With r2SCAN+rVV10, we obtain for NaOH·3H₂O [Cmc2₁] a calculated energy band gap of 5.14 eV. Calculations on Ni₃HgSnS₂ [R3̄m] with DFT-r2SCAN yield a mean atomic volume of 16.5 Å³/atom. With DFT-r2SCAN, we obtain for ZrTaN₃ [C2/m] a magnetization M of 0.00 μB per atom. With r2SCAN+rVV10, we obtain for HgInSbTe [Pmm2] a calculated density of 6.69 g/cc, a crystal binding energy relative to isolated atoms of 2.33 eV atom⁻¹ and a Fermi-level density of states of 0.00 per eV per atom. Calculations on TiWN [P3m1] with DFT (LDA) yield an electronic DOS in a window of about ±0.2 eV centered on the Fermi energy of 0.401 states/eV per atom and a mean Fermi speed of 5.429 10⁵ m/s. Calculations on Sr₂NBr (strontium nitride bromide) [R3̄m] with DFT-PBEsol yield a static dielectric constant of 15.0. Calculations on Zr₂TiCu₃ [R3̄m] with DFT-r2SCAN yield a calculated density of 7.27 g/cc, an energy relative to the most stable decomposition products of 81 meV atom⁻¹, a crystal binding energy relative to isolated atoms of 4.70 eV atom⁻¹ and a Fermi-level density of states of 0.78 per eV per atom. Calculations on GePdSi [P4/nmm] with DFT-PBEsol yield a calculated density of 7.154 g/cc, a mean distance to the closest neighbouring atom of 2.534 angstrom, a cell length a of 3.381 angstrom, a lattice parameter c of 8.414 angstrom and a ⟨d⟩ from the Ge site to its 9 NNs of 2.747 angstrom. With PET-OMAD-S+D3(BJ) (machine-learned potential), we obtain for a free-standing 2D crystal of MoSeTe [P3̄m1] (4 layers) a cleaving energy of 1.05 J/m². Calculations on YTeCl [P2₁/m] with vdW-DF-cx yield a calculated energy band gap of 1.27 eV. Calculations on a Cd_Al center (site 5 of 6) in ordered AlP₀.₅As₀.₅ [Cm] (16.7% Cd) with DFT-r2SCAN yield a calculated largest spacing between adjacent energy levels near the Fermi level of 1.192 eV and a calculated energy gap between occupied and unoccupied states of 0.000 eV. Calculations on NaVMoO₆ [P2₁/m] with DFT-r2SCAN (remark: without LO-TO splitting) yield an ω_max(Γ) of 1013 cm^-1. With DFT-r2SCAN, we obtain for SiRuGe [P4/nmm] an ab-plane ρ × λ of 26.62 10⁻¹⁶ Ω m², a c-axis resistivity scaling figure of merit (ρ_0λ) of 21.61 10⁻¹⁶ Ω m², a Poisson's ratio ν_H in the Hill approximation of 0.269, a v_L (polycrystal) of 6.205 km s⁻¹, a shear sound speed (polycrystalline) of 3.490 km s⁻¹ and a θ_D from elastic constants of 467.4 K. With DFT-r2SCAN, we obtain for MnMoN₂ [R3m] a magnetization M of 0.00 μB per atom. Calculations on a free-standing 2D crystal of Sb₂Se₃ (antimony(III) selenide) (two layers, turned 180°, Se over a deeper Se) with PBE0@PBE yield a calculated lowest direct band-gap energy E_dir of 1.011 eV. With DFT-r2SCAN, we obtain for PbBiInSe₃ [P3m1] a mean atomic volume of 29.1 Å³/atom. Calculations on antifluorite beryllium carbide (-1.6% biaxial strain in the (001) plane) with DFT-PBEsol yield a calculated lowest direct band-gap energy E_dir of 4.056 eV. Calculations on GdTiSi [P4/nmm] with DFT-r2SCAN yield a ΔH_f of -0.71 eV atom⁻¹. Calculations on NaBa₂NCl₂ [P3̄m1] with DFT-PBEsol yield a calculated density of 4.20 g/cc. Calculations on NbNiPd [Imm2] with DFT-r2SCAN yield a bulk elastic modulus of 211 GPa. Calculations on Nb₂TaRu₃ [P4/mmm] with DFT-r2SCAN yield an ab-plane ρ × λ of 7.644 10⁻¹⁶ Ω m², a c-axis resistivity scaling figure of merit (ρ_0λ) of 8.366 10⁻¹⁶ Ω m², a Poisson's ratio ν_H in the Hill approximation of 0.382, a v_L (polycrystal) of 5.327 km s⁻¹, a shear sound speed (polycrystalline) of 2.325 km s⁻¹ and a θ_D from elastic constants of 311.4 K. Calculations on RbInSe2 [R-3m] with DFT-PBEsol yield a calculated density of 5.259 g/cc, a mean distance to the closest neighbouring atom of 2.937 angstrom, a cell length a of 4.082 angstrom, a lattice parameter c of 23.52 angstrom and a ⟨d⟩ from the Rb site to its 6 NNs of 3.385 angstrom. Calculations on NaBaFeF₅ [I4/mmm] with DFT-r2SCAN yield a calculated density of 4.54 g/cc, an energy relative to the most stable decomposition products of 111 meV atom⁻¹ and a crystal binding energy relative to isolated atoms of 4.63 eV atom⁻¹. With DFT-r2SCAN, we obtain for AgYMgTe₃ [R3m] a calculated density of 5.13 g/cc, an energy relative to the most stable decomposition products of 19 meV atom⁻¹ and a crystal binding energy relative to isolated atoms of 3.65 eV atom⁻¹. With DFT-PBEsol, we obtain for Mg2Si [Fm-3m] (+1% biaxial strain in the (110) plane) (remark: doubtful: the gap is so narrow that the bands may be crossed or inverted) a calculated energy band gap of 0.07 eV. In the lab, unstrained Mg2Si (Fm-3m) shows a band gap of 0.77 eV (extrapolated to 0 K). With DFT-r2SCAN, we obtain for B1 barium sulphide a hole effective mass in the heaviest direction of 0.91 m0, a separation ΔE between the top valence band and the next lower band at the hole band edge of 0.00 eV, a smallest splitting between the lowest and next conduction bands near the conduction band minimum of 3.65 eV and a minimum splitting between the top two valence bands near the VBM of 0.00 eV. With DFT-r2SCAN, we obtain for LiMgAlH₆ [P321] a magnetization M of 0.00 μB per atom. Calculations on rock-salt NbC [Fm-3m] (-0.75% uniaxial strain along [001]) with DFT (LDA) yield an electronic DOS in a window of about ±0.2 eV centered on the Fermi energy of 0.356 states/eV per atom, a mean Fermi speed of 8.269 10⁵ m/s, a direction-averaged Drude plasma frequency of 7.660 eV, a basal-plane Drude plasma energy ħω_p of 7.636 eV, an intraband plasma frequency ω_p (E ∥ c) of 7.708 eV and an orientationally averaged ρλ figure of merit of 6.996 10⁻¹⁶ Ω m². Calculations on BaCdBi [P6̄m2] with r2SCAN+rVV10 yield a mean atomic volume of 35.6 Å³/atom. With DFT-PBEsol, we obtain for AlB2-type scandium diboride (+1.6% biaxial strain in the (10-10) plane) a lattice parameter c of 3.539 angstrom, a calculated density of 3.646 g/cc, a mean distance to the closest neighbouring atom of 2.040 angstrom, a shortest center-to-vertex distance in the B coordination polyhedron of 1.798 angstrom, a first-shell B bond distance (max.) of 1.826 angstrom and an out-of-plane strain normal to (101̄0) of -0.367 %. In the lab, unstrained ScB2 (P6/mmm) shows a = 3.142, c = 3.508 Å (single crystal, 213 K, single-crystal X-ray diffraction). In the lab, unstrained ScB2 (hexagonal, P6/mmm) shows a density of 3.67 g/cm³ (theoretical density). With r2SCAN+D4, we obtain for VNCl₄ [P1̄] a calculated energy band gap of 1.48 eV. Calculations on CdCl2-type cadmium(II) bromide [R3̄m] with DFT-HSE06 yield a calculated minimum direct band gap of 4.21 eV. Measurements on CdBr2 (R-3m) find a band gap of 4.5 eV.